Simulation summary

With evGW@r²SCAN, we obtain for Mg2CdZnO4 in P3m1 (+2.4% biaxial strain in the (0001) plane, other dimensions held) a calculated smallest direct gap of 2.888 eV. Calculations on a (101)-oriented ordered PbS0.5Se0.5 surface in I41/amd (d_slab = 10.7 Å) with optB86b-vdW yield a calculated smallest direct gap of 1.082 eV. When bulk PbS0.5Se0.5 (alloy, Fm-3m) is measured, the band gap is 0.33 eV (300 K). With LDA, we obtain for BiSbSSe2 in P3m1 (keeping the InSbSSe2 lattice) (remark: doubtful: the k-points may have missed a band edge, or a crossing of bands) a calculated smallest direct gap of 0.427 eV. Calculations on 2H-tungsten diselenide (ε = +3% along [11-20], all other strain components zero) with HSEsol yield a calculated smallest direct gap of 1.718 eV. Experimentally, WSe2 (P63/mmc) has a smallest direct gap of 1.69 eV (as the energy of the A exciton, extrapolated to 0 K, by reflectance contrast spectroscopy, on a flake 20 nm thick). With HSE06, we obtain for In2Al5Sb4As3 in R3m a calculated smallest direct gap of 1.018 eV and a hole mass (harmonic mean over directions) of 0.191 m_e. Calculations on CuAu-ordered GaP0.5As0.5 with HSE06 yield a calculated smallest direct gap of 1.989 eV. Experiment gives GaP0.5As0.5 (alloy, F-43m) a smallest direct gap of 2.04 eV (polycrystal, 1e+17 carriers per cm³, 300 K, electroreflectance). With DD-r²SCANH+SOC, we obtain for CsAgF2 in R-3m a calculated smallest direct gap of 7.862 eV. With DD-RSH-CAM, we obtain for bismuth tetroxide in C2/c a calculated smallest direct gap of 2.934 eV. Experimentally, it has an optical gap of 2.0 eV (monoclinic, powder, UV-Vis diffuse reflectance).